r2SCAN meta-GGA gives tetragonal Ba2In7Ga in P-4m2 an atomic volume of 29.5 Å3/atom. DFT (PBEsol) gives monoclinic MgHf2N in C2/m (remark: doubtful: it relaxed to a cell whose proportions differ from the given one's by over 8%) an atomic volume of 16.8 Å3/atom. r2SCAN meta-GGA predicts that triclinic Cu2ZnSnTe3Se in P1 has an atomic volume of 27.2 Å3/atom. HSE06 hybrid DFT gives CaCo3SiGe3O12 in R-3 an atomic volume of 9.3 Å3/atom. r2SCAN meta-GGA gives tetragonal HfMoAl6 in P4/mmm an atomic volume of 15.8 Å3/atom. r2SCAN meta-GGA gives tetragonal SrCaNi2H6 in P4/mmm an atomic volume of 9.2 Å3/atom. r²SCANh gives tetragonal AgCu2SbS4 in I-42m an atomic volume of 20.8 Å3/atom. r2SCAN meta-GGA predicts that tetragonal ZrMn2GaGe in I4mm has an atomic volume of 16.5 Å3/atom. SevenNet-0 (machine-learned potential) gives trigonal WCrSi2C4 in P3m1 an atomic volume of 11.0 Å3/atom. r2SCAN meta-GGA predicts that orthorhombic HfTi2Sb in Cmcm has an atomic volume of 19.6 Å3/atom. r2SCAN meta-GGA predicts that InN in F-43m has an atomic volume of 15.6 Å3/atom. When InN (P63mc) is measured, the volume is 15.39 Å³/atom (diffraction). r²SCAN+rVV10 gives rhombohedral SrBiMgSbO6 in R3 an atomic volume of 12.7 Å3/atom. DFT (PBEsol) gives monoclinic YScTl2Te4 in P2/m an atomic volume of 31.6 Å3/atom. optB86b-vdW predicts that trigonal MoVS2Se2 in P3m1 (at a pressure of 4 GPa) has an atomic volume of 17.5 Å3/atom. r2SCAN meta-GGA predicts that orthorhombic TaFeGe in Pnma (spin-paired calculation) has an atomic volume of 13.9 Å3/atom. r2SCAN meta-GGA gives monoclinic CaGeTe2 in Pm an atomic volume of 31.2 Å3/atom.